Computed values

| Compound | Symmetry | System | Theory | Remark | Result | observed |
|---|---|---|---|---|---|---|
| Ru5Pt4Mn | P4/mmm | on the lattice of Fe5Pt4Mn | DFT-HSE06 | - | calculated electronic band gap 0.00 eV | - |
| La2SbN | Pnma | - | r²SCAN+rVV10 | - | calculated Eg (direct) 0.43 eV; calculated E_gap with SO coupling 0.37 eV | - |
| Mg₄Ag₃ | R3̄, rhombohedral | Mg_{Ag}× defect, 28-atom cell | DFT-HSE06 | doubtful | density of states within about 0.4 eV of the Fermi energy 0.280 states/eV per atom | - |
| FeAl6Si2 | P-62m | - | DFT-r2SCAN | - | Vzz(Fe) 7.79 ×10²¹ V/m²; EFG asymmetry parameter η at the Fe site 0.03; Vzz(Si) 1.43 ×10²¹ V/m²; EFG asymmetry parameter η at the Si site 0.02 | - |
| SrCdS2O8 | R-3 | - | r²SCAN+D4 | - | softest optical mode frequency at q = 0 (negative if unstable) 81.70 cm⁻¹; average high-frequency dielectric constant 2.828; n_avg (long-wavelength limit, mean over directions) 1.682; ne − no -0.013 | - |
| Rb₅AgO₂(CO₃) | Pmm2, orthorhombic | - | r²SCAN + spin-orbit coupling | - | r2SCAN+SOC band gap 1.51 eV | - |
| Mg₂PdAl | P6₃/mmc, hexagonal | - | DFT-r2SCAN | - | reflectance at a wavelength of 450 nm 48 %; reflectance at a wavelength of 550 nm 64 %; reflectance at a wavelength of 633 nm 63 %; reflectance at a wavelength of 650 nm 62 % | - |
| cubic CsPbBr₃ | - | +1% uniaxial strain along [110] | DFT-PBEsol | - | calculated smallest valence-to-conduction band gap at the same k-point 1.359 eV | - |
| C₄H₂Cl₂N₂ | P2₁/c, monoclinic | - | r²SCAN+rVV10 | - | mean atomic volume 13.5 Å3/atom | volume = 14.54 Å³/atom (294 K, diffraction) |
| TiSiO₄ | P6₃mc, hexagonal | - | HSE06+BSE | - | binding energy E_bind of the lowest momentum-direct exciton 2.087 eV; optical gap (lowest bright exciton) 4.111 eV; index of refraction n at a wavelength of 589 nm accounting for electron-hole attraction 1.675 | - |
| Sr₂CrPt₄Ge₃ | P4̄m2, tetragonal | - | DFT-r2SCAN | - | slope of ln(magnetic moment) vs. ln(volume) 0.43; hydrostatic bulk modulus 107 GPa | - |
| Cu2Zn0.625Mg0.375SiS4 | Pmn21 | random alloy | DFT-HSE06 | - | conduction band edge near k = (0, 0, 0.4) relative to the VBM 3.07 eV; conduction band edge near k = (0, 0, 0.22) relative to the VBM 3.08 eV | - |
| MnPd₅As | P4/mmm, tetragonal | spins 120° spiral | rev-vdW-DF2 | - | net magnetization 0.00 μB per atom | - |
| W₂Nb | Cmcm, orthorhombic | -1.2% biaxial strain in the (100) plane | DFT-PBEsol | - | softest optical mode frequency at q = 0 (negative if unstable) 124.6 cm⁻¹ | - |
| Cs₂SiTe₄ | C2/m, monoclinic | - | DFT-HSE06 | - | calculated electronic band gap 1.98 eV | - |
| CdZn₅S₆ | R3, rhombohedral | +4.5% uniaxial strain along [11-20], other dimensions held | DFT-PBEsol | - | directional harmonic mean hole mass ⟨1/mh*⟩⁻¹ 0.409 m₀; elastic strain energy 13.70 meV per atom; axial stress under uniaxial loading (tensile positive) 4.945 GPa | - |
| ordered Hg₀.₇₅Cd₀.₂₅S | Pmn2₁, orthorhombic | Hᵢ defect, in the growth that favours it most | r²SCAN+rVV10 with HSE06 band edges | - | formation energy at the VBM for charge state +1 0.10 eV; formation energy at the VBM for charge state 0 0.98 eV | - |
| ScTa₆Cl₁₈ | R3̄, rhombohedral | - | r²SCAN shifted to the HSE06 gap | - | optical absorption coefficient for vertical transitions at a wavelength of 589 nm 1.7 per μm | - |
| GaMoO₄ | I4₁md, tetragonal | - | r²SCAN+U | - | ab-plane hole mass 4.7 m₀; c-axis hole effective mass 13 m₀ | - |
| BaZn(BO₃)F | P6̄, hexagonal | N_{O} defect | r²SCAN with HSE06 band edges | - | luminescence band width at room temperature for capture of a hole by the defect with charge -1 0.71 eV | - |
| Mg₅Ag₆Ge | Immm, orthorhombic | - | DFT-r2SCAN | - | real dielectric function ε1(633 nm) -18; imaginary permittivity ε″ at 633 nm 19 | - |
| AgSn2Sb | R-3m | - | r²SCAN+rVV10 | - | Sb quadrupolar coupling constant CQ (absolute value) 61.0 MHz; Sb NQR frequency ν_NQR (highest line) 18.3 MHz | - |
| Cs₂Ba₁₇Ti₂O₂₀ | P4mm, tetragonal | - | r²SCAN+rVV10 | - | formation energy at a particle size of 5 nm -2.686 eV/atom | - |
| CuHg2BS4 | I-4 | (100) surface, ending in S over S | DFT-r2SCAN | - | surface energy per unit area 0.30 J m⁻² | - |
| NiRh₅S₈ | F4̄3m, cubic | - | DFT-r2SCAN | - | Ni 3d projected DOS at the Fermi level (states/eV per Ni atom) 0.89; Rh 4d projected DOS at the Fermi level (states/eV per Rh atom) 0.84; S 3p projected DOS at the Fermi level (states/eV per S atom) 0.44 | - |
| Ba₃IrC₄ | C2/m, monoclinic | - | DFT-r2SCAN | - | unscreened intraband plasma energy 2.44 eV; minimum principal-axis bare plasma energy ħω_p,min 1.95 eV; ħω of the lowest plasmon 0.95 eV; spectral width of the transmission window above the plasmon 0.09 eV; solar absorptance αs (opaque) 67 % | - |
| MgPb₃S₂Se₂ | Pmm2, orthorhombic | - | DFT-PBEsol | - | enthalpy of formation -0.70 eV/atom | - |
| CaPtWO₆ | P312, trigonal | - | DFT-PBEsol | doubtful | effective mass of electrons 3.50 m₀ | - |
| Cs₂BaPb₄ | Cmcm, orthorhombic | - | DFT-r2SCAN | - | ⟨q_Bader⟩(Cs) 0.68 e; ⟨q_Bader⟩(Ba) 1.23 e; ⟨q_Bader⟩(Pb) -0.64 e | - |
| LaCu₂HgSi | I4mm, tetragonal | - | DFT-HSE06 | - | mean atomic volume 19.5 Å3/atom | - |
| Ca₃Pd₇Au₂ | R3̄m, rhombohedral | - | DFT-r2SCAN | - | Ca 3d projected DOS at the Fermi level (states/eV per Ca atom) 0.11; Pd 4d projected DOS at the Fermi level (states/eV per Pd atom) 0.52; Au 5d projected DOS at the Fermi level (states/eV per Au atom) 0.086 | - |
| CaMg₁₄FeO₁₆ | Pmmm, orthorhombic | - | r²SCAN+U | - | ⟨q_Bader⟩(Ca) 1.48 e; ⟨q_Bader⟩(Mg) 1.74 e; ⟨q_Bader⟩(Fe) 1.39 e; ⟨q_Bader⟩(O) -1.71 e | - |